Simulation summary

ordered In0.5Al0.5P0.5As0.5 (P3m1, no. 156), +1.2% biaxial strain in the (0001) plane by PBEsol => lattice constant a 4.127 Å, lattice constant c 6.654 Å, density 4.190 g/cm³, mean distance to the nearest neighbour 2.447 Å, shortest distance from As to its first shell of neighbours 2.503 Å, longest distance from As to its first shell of neighbours 2.639 Å
cubic Laves phase ZrMo2, -2.4% biaxial strain in the (001) plane by PBEsol => density of states within about 0.2 eV of the Fermi level 0.546 states/eV per atom, Drude plasma energy (mean over directions) 5.130 eV, Drude plasma energy (in the basal plane) 5.013 eV, Drude plasma energy (along c) 5.355 eV, resistivity times mean free path, ρλ (mean over directions) 11.39 10⁻¹⁶ Ω m², resistivity times mean free path, ρλ (in the basal plane) 11.82 10⁻¹⁶ Ω m²
Be (beryllium) (P6_3/mmc, no. 194) by PBEsol => lowest optical phonon at the zone centre (negative if imaginary) 469.0 cm⁻¹, resistivity from phonons at 300 K (along c) 4.270 μΩ cm, electron-phonon coupling constant λ 0.164 [measured: resistivity 4.3 μΩ cm (hcp, along c, 293 K), electron–phonon coupling constant 0.23 (by McMillan's formula, from Tc and Debye temperature, mu* = 0.1)]
HfHg (P4/nmm, no. 129) by isotropic Eliashberg theory in PBEsol => superconducting temperature by isotropic Eliashberg theory 3.9 K
LiMgPtSb(110) surface (F-43m, no. 216) by r2SCAN+rVV10 => surface energy 0.63 J/m²
ordered Mg0.8Zn0.2Zr (P4/mmm, no. 123) by r²SCAN => density 4.72 g/cm³, energy above competing phases 11 meV/atom, cohesive energy 3.73 eV/atom, states at Fermi level 0.66 per eV per atom
α-quartz SiO2 (P3121) by PBEsol => lowest optical phonon at the zone centre (negative if imaginary) 121.5 cm⁻¹
ZrSeS (P-3m1, no. 164) by r2SCAN+rVV10 => density 4.63 g/cm³, energy above competing phases 6 meV/atom
La2CBr2 (R-3m) by rev-vdW-DF2 => density 5.34 g/cm³
Ta2CuAl (P4/mmm) by EAM (force field) (remark: doubtful: it relaxed to a cell whose proportions differ from the given one's by over 8%) => elastic constant C11 256.8 GPa, elastic constant C12 39.32 GPa, elastic constant C13 110.6 GPa, elastic constant C33 166.0 GPa, elastic constant C44 49.47 GPa
Cs3Br2Cl (P-3m1) by PET-OMAD-S (machine-learned potential) => volume 36.6 Å³ per atom
CsTaMoO6 (Cc, no. 9) by r²SCAN => volume 15.8 Å³ per atom
TaRuCN (P3m1, no. 156) by WC => formation energy 0.06 eV per atom
WN2Cl4 (I4/m, no. 87) by r2SCAN+U+rVV10 => volume 22.4 Å³ per atom
Al5InN6(10-10) surface (P31m, no. 157), 4.8 Å film by PBE => surface energy 2.16 J/m²
Cs2MnBr2Cl4 (I4/mmm) by r2SCAN+U+rVV10 => calculated least direct gap 0.88 eV
CsRb2(BH4)3 (Imm2) by r²SCAN => formation energy -0.44 eV per atom
WAsBr, nanosheet, +2% biaxial strain in its plane by r²SCAN (remark: doubtful) => electron affinity 5.11 eV
TlCl (thallous chloride) (Cmcm, no. 63) by r2SCAN+rVV10 => volume 29.4 Å³ per atom [measured: TlCl (Pm-3m): volume 29.68 Å³/atom (diffraction)]
rock salt calcium selenide (Fm-3m, no. 225), +1% biaxial strain in the (001) plane by PBE => calculated band gap 2.13 eV [measured: unstrained CaSe (NaCl structure, Fm-3m): band gap 3.85 eV (2 K, indirect, X-Gamma)]
Lu4Pt3Si (Pmn2_1, no. 31) by r2SCAN, from the Fermi surface => mean plasma frequency 1.63 eV
Hf2Zr3Ir3N (P6_3/mcm, no. 193) by r2SCAN, at 300 K with vibrations => volume at 300 K with vibrations by r2SCAN 17.16 Å³ per atom
SrTl2In2 (I4/mmm, no. 139), wavelength: 300, thickness: 10 by PBEsol, from the optical spectrum => plasma energy of the free electrons 4.83 eV
BeCdSi2As4 (I-4, no. 82) by r²SCAN => electronic permittivity 10.67